First-principles data

HSE06+SOC run on GaAs0.875Sb0.125/GaAs on GaAs0.875Sb0.125(110) finished: barrier height for electrons going from GaAs0.875Sb0.125 to GaAs = -0.002 eV, barrier height for holes going from GaAs0.875Sb0.125 to GaAs = 0.135 eV, theoretical band gap of GaAs0.875Sb0.125 = 0.992 eV, theoretical band gap of GaAs = 1.126 eV
r²SCAN run on tetragonal CuInSnSe4 (I-4) finished: G-modulus = 18 GPa, Young's modulus = 46 GPa
r²SCAN run on tetragonal BaIr2GaP (I4mm) finished: principal EFG component Vzz at the Ba site = -12.9 ×10²¹ V/m², EFG asymmetry (Ba) = 0.00, magnitude of CQ(Ba) = 73.8 MHz, highest NQR transition frequency for Ba = 36.9 MHz, principal EFG component Vzz at the Ga site = 2.28 ×10²¹ V/m², EFG asymmetry (Ga) = 0.00
r2SCAN with HSE06 band edges run on orthorhombic barium digermanate (BaGe2O5) (Cmce), vacant Ba site finished: emission FWHM at 300 K for electron capture in charge state -1 = 0.71 eV
r²SCAN run on RbCd2F6 (P-31m) finished: nearest-neighbour Cd–F distance = 2.18 Å, nearest-neighbour Rb–F distance = 2.84 Å
HSE06+SOC run on cubic Zn4P6N12S (I-43m), n-type carriers finished: largest ratio of power factor to scattering time at 300 K with a thermopower of at least 100 μV/K in magnitude = 4.1 ×10¹⁰ W/(m K² s)
r²SCAN run on tetragonal Ta2Co5AlB2 (P4/mbm) finished: mean Ta Bader volume = 12.8 Å3, mean Co Bader volume = 12.4 Å3, mean Al Bader volume = 5.7 Å3, mean B Bader volume = 7.8 Å3
HSE06 run on cubic copper nitride (Cu3N) (Pm-3m), +2.25% biaxial strain in the (001) plane (remark: without LO-TO splitting) finished: highest optical phonon frequency at Γ = 702 cm-1 [expt.: Cu3N (cubic anti-ReO3, Pm-3m): highest zone-centre phonon 629.1 cm⁻¹ (film, FTIR reflectivity and transmissivity)]